Simulation summary

r²SCAN predicts that YbCuTeF [P4/nmm, no. 129] has a calculated density of 8.50 g cm⁻³ and an E_coh of 4.23 eV/atom. In experiments on CuFeS2 (I-42d), the formation enthalpy is -194 kJ/mol (at 298.15 K, from equilibrium measurements). r²SCAN gives copper iron disulfide [P-42m, no. 111] an E_form of -0.47 eV/atom.